Calculated properties

We ran hybrid DFT (HSE06) on KMo2S4 (P2) and found that its calculated band gap is 0.69 eV.
We ran HSEsol on the (100) face of monoclinic CrRu2 (C2/m) (18.5 Å thin film) and found that its calculated band gap is 0.00 eV.
We ran hybrid DFT (HSE06) on monoclinic FrVTe2 (C2/c) and found that its calculated band gap is 0.63 eV.
We ran r2SCAN+rVV10 on rhombohedral InAsO3 (R-3) and found that its calculated band gap is 3.30 eV.
We ran DFT (r2SCAN) on monoclinic Ti3Pt7 (C2/m) and found that its calculated band gap is 0.00 eV.
We ran DFT (PBEsol) on Zn2SiO4 phase II (ε_[001] = -1%, uniaxial) and found that its calculated band gap is 2.71 eV. When unstrained Zn2SiO4 (willemite, R-3) is measured, the band gap is 5.4 eV.
We ran vdW-DF-cx on the (100) face of monoclinic La5P4Sb (C2/m) (12.4 Å thin film) and found that its calculated band gap is 0.00 eV.
We ran hybrid DFT (HSE06) on hexagonal PtAgIn6 (P-6m2) and found that its calculated band gap is 0.00 eV.
When La4RhGa3 (Pmm2) is calculated with DFT (r2SCAN), the calculated band gap is 0.00 eV.
We ran HSEsol on Fe2RuZn3 (P4/mmm) (remark: doubtful: the cell isn't fully relaxed) and found that its calculated band gap is 0.00 eV.
When the (11-20) surface of CdSnAsSb (R3m) (8.9 Å film) is calculated with DFT (r2SCAN), the calculated band gap is 0.53 eV.
We ran DFT (PBEsol) on the (101) surface of Ti4SiBi2 (I4/mcm) (8.9 Å film) and found that its calculated band gap is 0.00 eV.
We ran HISS on hexagonal Ru6GeSi2 (P-62m) and found that its calculated band gap is 0.00 eV.
We ran DFT (r2SCAN) on tetragonal NiPdCu4Zn6 (I4/mmm) and found that its calculated band gap is 0.00 eV.
When NiRe2O8·4H2O (P-1) is calculated with hybrid DFT (HSE06), the calculated band gap is 4.71 eV.
When monoclinic HgIn2PaBr6 (C2) is calculated with hybrid DFT (HSE06), the calculated band gap is 0.53 eV.
When tetragonal NiInTe2 (I-42d) is calculated with hybrid DFT (HSE06), the calculated band gap is 0.21 eV.
When rhombohedral NiFe (R-3m) is calculated with HISS, the calculated band gap is 0.00 eV.
When orthorhombic InAlB2P4 (Pmm2) is calculated with GW (G0W0 from r2SCAN), the calculated band gap is 1.14 eV.
When rhombohedral NiCu6Au12 (R-3) is calculated with DFT (r2SCAN), the calculated band gap is 0.00 eV.
We ran HSE12s on trigonal Y3CuZn2 (P-3m1) and found that its calculated band gap is 0.00 eV.
We ran hybrid DFT (HSE06) on sulvanite-type Cu3TaSe4 (P-43m) and found that its calculated band gap is 2.44 eV. Measurements on it find a band gap of 2.43 eV (powder, optical absorption).
We ran hybrid DFT (HSE06) on SrRu2H6 (Fd-3m) and found that its calculated band gap is 1.94 eV.
When Bi2MgO5 (Pbca) is calculated with hybrid DFT (HSE06), the calculated band gap is 1.83 eV.
We ran PBEsol+DMFT on the (001) face of cubic LaRhSi (P213) (9.5 Å thin film) and found that its calculated band gap is 0.00 eV. Experiment gives bulk LaRhSi (cubic, P213) a band gap of 0 eV (a metal, no gap).
We ran r2SCAN+rVV10 on monoclinic Sn4Se3S (Pm) and found that its calculated band gap is 0.83 eV. Measurements on Sn4Se3S (alloy, Pnma) find a band gap of 0.99 eV (77 K).
We ran DFT (r2SCAN) on orthorhombic ZrPdSn (Pnma) and found that its calculated band gap is 0.00 eV.
We ran WC on monoclinic Sn3SSeTe (Cm) (in the unit cell of Ge3SSeTe) and found that its calculated band gap is 0.00 eV.
When MgRh2CoC (P4/mmm) is calculated with DFT-LDA, the calculated band gap is 0.00 eV.
We ran hybrid DFT (HSE06) on trigonal Cr2N (P-31m) and found that its calculated band gap is 0.00 eV. Experiment gives it a band gap of 0 eV (metallic, no gap).
We ran SCAN+rVV10 on tetragonal Y2PtAg (P4/mmm) and found that its calculated band gap is 0.00 eV.
We ran DFT (r2SCAN) on cubic BeCd3Se4 (P-43m) and found that its calculated band gap is 1.63 eV.